DFT results

| formula | symmetry | case | functional | remark | result | measured |
|---|---|---|---|---|---|---|
| amorphous Al3O3N | - | F on O's site | hybrid DFT (HSE06) | this method failed its lab check in oxides; a learned potential made the glass; the carrier often lies away from the defect | standard deviation of the (+1/-1) charge transition level above the VBM across sites 0.20 eV | - |
| Cu3(PO4)2 | R3, no. 146 | - | r2SCAN+U | - | atomic volume 11.9 Å³ per atom | Cu3(PO4)2 (P-1): volume = 10.82 Å³/atom (diffraction) |